Calculated properties

With r²SCAN, we obtain for orthorhombic MgSiN$_2$ [No. 33] a shear elastic modulus of 114 GPa, a Young's modulus E of 284 GPa, a Poisson's ratio ν of 0.25, a density ρ of 3.15 g/cm3, a hydrostatic bulk modulus of 186 GPa and a universal anisotropy index (5G_V/G$_R$ + K$_V$/K$_R$ − 6) of 0.23. Experiment gives it a shear modulus of 113 GPa (powder), a Young's modulus of 281 GPa (powder), a Poisson's ratio of 0.246 (powder), a density of 3140 kg/m³, or 3.14 g/cm³ (ceramic, 300 K) and a bulk modulus of 184 GPa (powder).

With r²SCAN, we obtain for Y6AgGa2 [Immm] a shear elastic modulus of 36.0 GPa, a Young's modulus E of 89.0 GPa, a Poisson's ratio ν of 0.23, a density ρ of 5.31 g/cm3, a hydrostatic bulk modulus of 55.8 GPa and a universal anisotropy index (5G_V/G$_R$ + K$_V$/K$_R$ − 6) of 0.17.

With r²SCAN, we obtain for Cu1 In2 Pd3 [No. 123] a shear elastic modulus of 25.2 GPa, a Young's modulus E of 71.5 GPa, a Poisson's ratio ν of 0.42, a density ρ of 10.6 g/cm3, a hydrostatic bulk modulus of 144 GPa and a universal anisotropy index (5G_V/G$_R$ + K$_V$/K$_R$ − 6) of 22.

With r²SCAN, we obtain for C15 NdIr$_2$ a shear elastic modulus of 82.0 GPa, a Young's modulus E of 216 GPa, a Poisson's ratio ν of 0.32, a density ρ of 15.7 g/cm3, a hydrostatic bulk modulus of 200 GPa and a universal anisotropy index (5G_V/G$_R$ + K$_V$/K$_R$ − 6) of 0.15.

Calculations on In2WO6 [P212121] with r²SCAN yield a shear elastic modulus of 61.6 GPa, a Young's modulus E of 164 GPa, a Poisson's ratio ν of 0.33, a density ρ of 7.65 g/cm3, a hydrostatic bulk modulus of 165 GPa and a universal anisotropy index (5G_V/G$_R$ + K$_V$/K$_R$ − 6) of 0.12.

With r²SCAN, we obtain for C40 TaSi2 [P6422] a shear elastic modulus of 157 GPa and a Young's modulus E of 371 GPa. Measurements on it find a shear modulus of 151 GPa (295 K, resonant ultrasound spectroscopy) and a Young's modulus of 357 GPa.

Calculations on Au2 Cs2 Te4 Zr1 [No. 21] with r²SCAN+rVV10 yield a shear elastic modulus of 15.1 GPa, a Young's modulus E of 38.1 GPa, a Poisson's ratio ν of 0.26, a density ρ of 6.66 g/cm3, a hydrostatic bulk modulus of 26.5 GPa and a universal anisotropy index (5G_V/G$_R$ + K$_V$/K$_R$ − 6) of 0.29.

With r²SCAN+rVV10, we obtain for Bi8Te9 [R-3m] a shear elastic modulus of 19.0 GPa, a Young's modulus E of 47.5 GPa, a Poisson's ratio ν of 0.25, a density ρ of 7.88 g/cm3, a hydrostatic bulk modulus of 29.6 GPa and a universal anisotropy index (5G_V/G$_R$ + K$_V$/K$_R$ − 6) of 2.0.

Calculations on Ca2 Pb1 [No. 62] with r²SCAN yield a shear elastic modulus of 18.2 GPa, a Young's modulus E of 45.7 GPa, a Poisson's ratio ν of 0.25, a density ρ of 4.88 g/cm3, a hydrostatic bulk modulus of 29.3 GPa and a universal anisotropy index (5G_V/G$_R$ + K$_V$/K$_R$ − 6) of 0.58.

Calculations on Ca2 Ga3 Pd4 Si1 [No. 115] with r²SCAN yield a shear elastic modulus of 17.4 GPa, a Young's modulus E of 49.1 GPa, a Poisson's ratio ν of 0.41, a density ρ of 6.69 g/cm3, a hydrostatic bulk modulus of 83.8 GPa and a universal anisotropy index (5G_V/G$_R$ + K$_V$/K$_R$ − 6) of 4.0.

Calculations on Mg2 O4 Si1 [No. 164] with r²SCAN yield a shear elastic modulus of 74.3 GPa, a Young's modulus E of 186 GPa, a Poisson's ratio ν of 0.25, a density ρ of 3.20 g/cm3, a hydrostatic bulk modulus of 122 GPa and a universal anisotropy index (5G_V/G$_R$ + K$_V$/K$_R$ − 6) of 0.80. Measurements on Mg2 O4 Si1 (forsterite (olivine type), Pnma) find a density of 3.2136 g/cm³ (298 K, X-ray density, X-ray diffraction). Measurements on Mg2 O4 Si1 (forsterite (olivine), Pnma) find a shear modulus of 81.1 GPa (single crystal, 298 K, isotropic average). Measurements on Mg2 O4 Si1 (olivine, Pnma) find a Poisson's ratio of 0.24 (single crystal, 298 K, Hill average of single-crystal constants, resonance). Measurements on Mg2 O4 Si1 (orthorhombic) find a bulk modulus of 128 GPa (single crystal, adiabatic, ultrasonic). Measurements on Mg2 O4 Si1 (orthorhombic, Pnma) find a Young's modulus of 201 GPa (polycrystal, 293 K, isotropic average from single-crystal data).

With r²SCAN, we obtain for NaBiCl4 [P2/c] a shear elastic modulus of 8 GPa and a Young's modulus E of 22 GPa.

Calculations on Mn4Pd5Pt [C2/m] with r²SCAN yield a shear elastic modulus of 67.1 GPa, a Young's modulus E of 176 GPa, a Poisson's ratio ν of 0.31, a density ρ of 10.6 g/cm3, a hydrostatic bulk modulus of 155 GPa and a universal anisotropy index (5G_V/G$_R$ + K$_V$/K$_R$ − 6) of 0.96.

Calculations on Sc5 Te3 [No. 193] with r²SCAN+rVV10 yield a shear elastic modulus of 32 GPa and a Young's modulus E of 85 GPa.

With r²SCAN, we obtain for Ba1 Cu2 O4 [No. 88] a shear elastic modulus of 31.7 GPa, a Young's modulus E of 87.2 GPa, a Poisson's ratio ν of 0.37, a density ρ of 5.87 g/cm3, a hydrostatic bulk modulus of 110 GPa and a universal anisotropy index (5G_V/G$_R$ + K$_V$/K$_R$ − 6) of 2.1.

With r²SCAN, we obtain for Ca2 Ge4 Ir3 Rh1 [No. 115] a shear elastic modulus of 39.6 GPa, a Young's modulus E of 109 GPa, a Poisson's ratio ν of 0.37, a density ρ of 9.72 g/cm3, a hydrostatic bulk modulus of 144 GPa and a universal anisotropy index (5G_V/G$_R$ + K$_V$/K$_R$ − 6) of 0.22.

With r²SCAN, we obtain for Au3 Sc1 Zn2 [No. 164] a shear elastic modulus of 21.2 GPa, a Young's modulus E of 59.9 GPa, a Poisson's ratio ν of 0.42, a density ρ of 12.6 g/cm3, a hydrostatic bulk modulus of 117 GPa and a universal anisotropy index (5G_V/G$_R$ + K$_V$/K$_R$ − 6) of 2.3.

With r²SCAN, we obtain for Mg1 Pr1 Si2 [No. 141] a shear elastic modulus of 57.0 GPa, a Young's modulus E of 137 GPa, a Poisson's ratio ν of 0.20, a density ρ of 4.35 g/cm3, a hydrostatic bulk modulus of 76.8 GPa and a universal anisotropy index (5G_V/G$_R$ + K$_V$/K$_R$ − 6) of 0.07.

With r²SCAN, we obtain for Ag4 Sr2 Zn5 [No. 69] a shear elastic modulus of 22.2 GPa, a Young's modulus E of 59.3 GPa, a Poisson's ratio ν of 0.34, a density ρ of 6.77 g/cm3, a hydrostatic bulk modulus of 59.3 GPa and a universal anisotropy index (5G_V/G$_R$ + K$_V$/K$_R$ − 6) of 0.44.

Calculations on Mg1 O6 Pt1 Te1 [No. 102] with r²SCAN yield a shear elastic modulus of 94.2 GPa, a Young's modulus E of 244 GPa, a Poisson's ratio ν of 0.30, a density ρ of 7.52 g/cm3, a hydrostatic bulk modulus of 197 GPa and a universal anisotropy index (5G_V/G$_R$ + K$_V$/K$_R$ − 6) of 2.8.

With r²SCAN+rVV10, we obtain for Mo3 Sb4 Te3 [No. 229] a shear elastic modulus of 64 GPa and a Young's modulus E of 163 GPa.

Calculations on Se8 Sn1 Ti4 [No. 166] with r²SCAN+rVV10 yield a shear elastic modulus of 29 GPa and a Young's modulus E of 70 GPa.

With r²SCAN, we obtain for Ca4 P4 Si1 [No. 218] a shear elastic modulus of 38.8 GPa, a Young's modulus E of 96.1 GPa, a Poisson's ratio ν of 0.24, a density ρ of 2.49 g/cm3, a hydrostatic bulk modulus of 61.3 GPa and a universal anisotropy index (5G_V/G$_R$ + K$_V$/K$_R$ − 6) of 0.00.

Calculations on Cu1 Ta1 Ti1 [No. 129] with r²SCAN yield a shear elastic modulus of 60 GPa and a Young's modulus E of 161 GPa.

With r²SCAN, we obtain for Cr1 Si4 Ti1 [No. 3] a shear elastic modulus of 143 GPa, a Young's modulus E of 331 GPa, a Poisson's ratio ν of 0.15, a density ρ of 4.58 g/cm3, a hydrostatic bulk modulus of 159 GPa and a universal anisotropy index (5G_V/G$_R$ + K$_V$/K$_R$ − 6) of 0.08.

Calculations on Ge1 In1 Se1 [No. 166] with r²SCAN+rVV10 yield a shear elastic modulus of 20 GPa and a Young's modulus E of 51 GPa.

Calculations on Co8 Cu1 Hf3 [No. 63] with r²SCAN yield a shear elastic modulus of 66 GPa and a Young's modulus E of 176 GPa.

With r²SCAN, we obtain for Al1 Fe2 Ga1 Ir2 Zr2 [No. 115] a shear elastic modulus of 61.6 GPa, a Young's modulus E of 165 GPa, a Poisson's ratio ν of 0.34, a density ρ of 10.4 g/cm3, a hydrostatic bulk modulus of 172 GPa and a universal anisotropy index (5G_V/G$_R$ + K$_V$/K$_R$ − 6) of 1.1.

Calculations on Ag1 Al1 Ca2 [No. 11] with r²SCAN yield a shear elastic modulus of 13.9 GPa, a Young's modulus E of 36.9 GPa, a Poisson's ratio ν of 0.33, a density ρ of 3.20 g/cm3, a hydrostatic bulk modulus of 35.9 GPa and a universal anisotropy index (5G_V/G$_R$ + K$_V$/K$_R$ − 6) of 1.2.

With r²SCAN, we obtain for Cl1 O3 Tl1 [No. 160] a shear elastic modulus of 10.6 GPa, a Young's modulus E of 27.6 GPa, a Poisson's ratio ν of 0.30, a density ρ of 5.59 g/cm3, a hydrostatic bulk modulus of 22.0 GPa and a universal anisotropy index (5G_V/G$_R$ + K$_V$/K$_R$ − 6) of 0.73. Experiment gives it a density of 5.5 g/cm³ (trigonal).

Calculations on Cu4 Rh2 Sr1 [No. 139] with r²SCAN yield a shear elastic modulus of 47.6 GPa, a Young's modulus E of 127 GPa, a Poisson's ratio ν of 0.34, a density ρ of 8.55 g/cm3, a hydrostatic bulk modulus of 128 GPa and a universal anisotropy index (5G_V/G$_R$ + K$_V$/K$_R$ − 6) of 0.49.

With r²SCAN, we obtain for Hf2 Sc1 Zr4 [No. 166] a shear elastic modulus of 43.7 GPa, a Young's modulus E of 113 GPa, a Poisson's ratio ν of 0.29, a density ρ of 7.79 g/cm3, a hydrostatic bulk modulus of 91.1 GPa and a universal anisotropy index (5G_V/G$_R$ + K$_V$/K$_R$ − 6) of 0.12.